Task: estimate the r2SCAN result for SnBa (No. 63).
Answer: lattice vibrational entropy at 50 K 20.4 J/(mol K), lattice vibrational entropy at 100 K 47.2 J/(mol K), lattice vibrational entropy at 200 K 79.6 J/(mol K), lattice vibrational entropy at 298 K 99.0 J/(mol K), lattice vibrational entropy at 600 K 133.6 J/(mol K) and lattice vibrational entropy at 1000 K 159.0 J/(mol K)

Task: estimate the r2SCAN result for m-NbLaO₄.
Answer: lattice vibrational entropy at 50 K 9.6 J/(mol K), lattice vibrational entropy at 100 K 35.4 J/(mol K), lattice vibrational entropy at 200 K 87.0 J/(mol K), lattice vibrational entropy at 298 K 129.6 J/(mol K), lattice vibrational entropy at 600 K 220.2 J/(mol K) and lattice vibrational entropy at 1000 K 293.4 J/(mol K)

Q: What does r2SCAN give for PdGaTeO6 (C2/c)?
A: The lattice vibrational entropy at 50 K is 7.2 J/(mol K), the lattice vibrational entropy at 100 K is 31.5 J/(mol K), the lattice vibrational entropy at 200 K is 93.6 J/(mol K), the lattice vibrational entropy at 298 K is 151.2 J/(mol K), the lattice vibrational entropy at 600 K is 282.6 J/(mol K) and the lattice vibrational entropy at 1000 K is 391.5 J/(mol K).

In experiments on Al3Na4Si3O12Cl (P-43n), the standard entropy is 848.07 J/(mol K) for Na8Al6Si6O24Cl2 (sodalite, 298.15 K).
Task: estimate the r2SCAN result for chlorosodalite (Al₃Na₄Si₃O₁₂Cl).
Answer: lattice vibrational entropy at 50 K 28 J/(mol K), lattice vibrational entropy at 100 K 110 J/(mol K), lattice vibrational entropy at 200 K 276 J/(mol K), lattice vibrational entropy at 298 K 416 J/(mol K), lattice vibrational entropy at 600 K 736 J/(mol K) and lattice vibrational entropy at 1000 K 1005 J/(mol K)

Task: estimate the r2SCAN result for BaIn₂P₄O₁₄ (No. 15).
Answer: lattice vibrational entropy at 50 K 36 J/(mol K), lattice vibrational entropy at 100 K 113 J/(mol K), lattice vibrational entropy at 200 K 260 J/(mol K), lattice vibrational entropy at 298 K 382 J/(mol K), lattice vibrational entropy at 600 K 664 J/(mol K) and lattice vibrational entropy at 1000 K 905 J/(mol K)

When Mo (Im-3m) is measured, the standard entropy is 28.7 J/(mol K) (298.15 K, evaluated compilation).
Q: What does r2SCAN give for body-centered cubic Mo?
A: The lattice vibrational entropy at 50 K is 1.2 J/(mol K), the lattice vibrational entropy at 100 K is 7.1 J/(mol K), the lattice vibrational entropy at 200 K is 19.5 J/(mol K), the lattice vibrational entropy at 298 K is 28.4 J/(mol K), the lattice vibrational entropy at 600 K is 45.1 J/(mol K) and the lattice vibrational entropy at 1000 K is 57.7 J/(mol K).

Task: estimate the r2SCAN result for CrN₂ (No. 187).
Answer: lattice vibrational entropy at 50 K 0.3 J/(mol K), lattice vibrational entropy at 100 K 1.8 J/(mol K), lattice vibrational entropy at 200 K 11.1 J/(mol K), lattice vibrational entropy at 298 K 24.0 J/(mol K), lattice vibrational entropy at 600 K 60.3 J/(mol K) and lattice vibrational entropy at 1000 K 94.2 J/(mol K)

Task: estimate the r2SCAN result for CsLiSO₃·2H₂O (No. 8).
Answer: lattice vibrational entropy at 50 K 37 J/(mol K), lattice vibrational entropy at 100 K 86 J/(mol K), lattice vibrational entropy at 200 K 167 J/(mol K), lattice vibrational entropy at 298 K 229 J/(mol K), lattice vibrational entropy at 600 K 372 J/(mol K) and lattice vibrational entropy at 1000 K 496 J/(mol K)